DFT results

Calculations on Mg_{Ga} in orthorhombic ordered In0.5Ga0.5N (Pmc2_1, no. 26) with HSE yield a (0/-) level relative to the valence band maximum of 0.05 eV and a (0/-) level's depth below the conduction band minimum of 1.54 eV. With r2SCAN+rVV10, we obtain for monoclinic C2H4Ba2F2O6S2 (P2_1/c, no. 14) a principal component of the electric field gradient at the barium site of 11.6 ×10²¹ V/m², an asymmetry parameter of the electric field gradient at Ba of 0.31, a Ba NQCC (absolute value) of 66.4 MHz, a highest Ba NQR frequency of 33.7 MHz, a principal component of the electric field gradient at the carbon site of 1.90 ×10²¹ V/m² and an asymmetry parameter of the electric field gradient at C of 0.76. Calculations on monoclinic AsS2 (C2, no. 5) with GW (G0W0@r2SCAN) yield a calculated lowest direct bandgap of 3.05 eV, a renormalisation factor Z at the valence-band maximum of 0.75, a quasiparticle residue at the bottom of the conduction band of 0.78, a calculated band gap with SOC of 2.70 eV and a calculated minimum direct band gap with spin-orbit coupling of 3.03 eV. Calculations on triclinic KAlAs2O7 (P-1, no. 2) with r²SCAN yield a vibrational free energy at 50 K of 77 meV atom⁻¹, a vibrational free energy at 100 K of 75 meV atom⁻¹, a vibrational free energy at 200 K of 66 meV atom⁻¹, a vibrational free energy at 298 K of 50 meV atom⁻¹, a vibrational free energy at 600 K of -33 meV atom⁻¹ and a vibrational free energy at 1000 K of -196 meV atom⁻¹. With PBEsol+DMFT, we obtain for orthorhombic CoCuPt8 (Cmmm, no. 65) a largest local d moment surviving at long times in the paramagnet of 1.843 Bohr magnetons and a largest instantaneous d-shell moment m_inst of 2.025 Bohr magnetons. Calculations on Zr_{Y} in rhombohedral Y6SeO12 (R-3, no. 148) (in equilibrium with the phases into which the crystal would decompose) with r2SCAN with HSE06 band edges (remark: further charges may be stable) yield a defect formation enthalpy with the Fermi energy at midgap of 0.51 eV. Calculations on orthorhombic CuZnF4 (Cmmm, no. 65) with r²SCAN yield an electron mass parallel to the c-axis of 2.9 mₑ, an electron effective mass along b of 4.9 mₑ and an electron effective mass along a of 4.9 mₑ. Calculations on mobile holes (h⁺) in tetragonal Mg2B24C (P-4n2, no. 118) with r2SCAN + SOC yield a thermopower S with 1e+18 carriers/cm³ at 600 K of 701 μV K⁻¹, a thermopower S with 1e+19 carriers/cm³ at 600 K of 503 μV K⁻¹, a thermopower S with 1e+20 carriers/cm³ at 600 K of 307 μV K⁻¹ and a thermopower S with 1e+21 carriers/cm³ at 600 K of 124 μV K⁻¹. With r2SCAN+rVV10 with HSE06 band edges, we obtain for V_{Se} in tetragonal AgIn3P2Se2 (P-4m2, no. 115) (in the growth that favours it most) (remark: further charges may be stable) a defect formation enthalpy with the Fermi energy at midgap of 1.82 eV. Calculations on Chevrel phase HoMo6S8 with r²SCAN yield a 5d orbital population per Ho atom (occupied states) of 1.7, a 4d orbital population per Mo atom (occupied states) of 5.2, a centroid of the occupied Mo 4d PDOS (EF = 0) of -2.65 eV, a 3p orbital population per S atom (occupied states) of 4.5 and a centroid of the occupied S 3p PDOS (EF = 0) of -3.96 eV. Calculations on monoclinic Cs2LiMnCl6 (C2/m, no. 12) with r2SCAN+U+rVV10 yield a Li NQCC (absolute value) of 0.068 MHz, a highest Li NQR frequency of 0.036 MHz, a principal component of the electric field gradient at the manganese site of -4.77 ×10²¹ V/m², an asymmetry parameter of the electric field gradient at Mn of 0.02, a Mn NQCC (absolute value) of 38.0 MHz and a highest Mn NQR frequency of 11.4 MHz. Calculations on rhombohedral SrNiF6 (R-3m, no. 166) with r²SCAN yield a volume per atom of 12.1 Å3/atom. When SrNiF6 (R-3m) is measured, the volume is 12.02 Å³/atom (diffraction). With r²SCAN, we obtain for trigonal CsScThBTe2 (P3m1, no. 156) (remark: the magnetic order is undecided) a largest atomic magnetic moment of 0.39 Bohr magnetons, a Js of 0.00 T and an energetic preference for ferromagnetism over the lowest-lying alternative ordering of -1 meV per magnetic atom. With r²SCAN, we obtain for hexagonal Sc2HfZn6 (P6/mmm, no. 191) a density of states at the Fermi level of 0.54 per eV per atom. With r2SCAN+rVV10, we obtain for triclinic C17H12MnNO4 (P-1, no. 2) a principal component of the electric field gradient at the nitrogen site of -4.75 ×10²¹ V/m², an asymmetry parameter of the electric field gradient at N of 0.26, a N NQCC (absolute value) of 2.35 MHz, a highest N NQR frequency of 1.91 MHz, a principal component of the electric field gradient at the manganese site of 4.53 ×10²¹ V/m² and an asymmetry parameter of the electric field gradient at Mn of 0.66. With r2SCAN+U, we obtain for Ca2AlCrO5 (Ima2) a compression modulus of 149 GPa. Calculations on B1 YS with r²SCAN yield a formation energy per atom of -2.26 eV per atom. Calculations on SrAg4Bi2 (R-3m) with r²SCAN yield a Sr-4d N(EF) per eV per Sr atom of 0.26, an Ag-4d N(EF) per eV per Ag atom of 0.017, a Bi-6s N(EF) per eV per Bi atom of 0.007 and a Bi-6p N(EF) per eV per Bi atom of 0.18. With HSE, we obtain for V_{Sr} in monoclinic Sr2BiScO6 (P2_1/c, no. 14) a (2+/+) level relative to the valence band maximum of 0.70 eV and a (2+/+) level's depth below the conduction band minimum of 3.00 eV. With GGA-PBEsol, we obtain for cubic YAgZn2 (Fm-3m, no. 225) (remark: without LO-TO splitting) a highest-frequency Γ mode without LO–TO splitting of 205 1/cm. With r²SCAN, we obtain for tetragonal Ca2AuGa4Al3 (P-4m2, no. 115) a formation energy per atom of -0.43 eV per atom. With r2SCAN + SOC, we obtain for electrons in the conduction band of monoclinic LaBiO4 (P2_1/c, no. 14) a maximum power factor per unit relaxation time (PF/τ) at 300 K of 3.0 ×10¹⁰ W/(m K² s), a maximum power factor per unit relaxation time (PF/τ) at 600 K of 8.1 ×10¹⁰ W/(m K² s) and a maximum power factor per unit relaxation time (PF/τ) at 900 K of 14 ×10¹⁰ W/(m K² s). Calculations on CsPSeS2 (Immm) with r2SCAN+rVV10 (remark: without LO-TO splitting) yield a highest-frequency Γ mode without LO–TO splitting of 655 1/cm. With r2SCAN + SOC, we obtain for electrons in the conduction band of orthorhombic Ag2PbGeS4 (Ama2, no. 40) (remark: The undoped crystal's own electrons and holes change the coefficient by 10 μV/K or more up to 10¹⁸ per cm³ at 900 K, and the second set's often at heavier doping and lower temperature too. Those values hang on the gap, and on giving electrons and holes the same relaxation time. r2SCAN usually makes a gap too narrow) a thermopower S with 1e+18 carriers/cm³ at 600 K of -661 μV K⁻¹, a thermopower S with 1e+19 carriers/cm³ at 600 K of -463 μV K⁻¹, a thermopower S with 1e+20 carriers/cm³ at 600 K of -270 μV K⁻¹ and a thermopower S with 1e+21 carriers/cm³ at 600 K of -98 μV K⁻¹.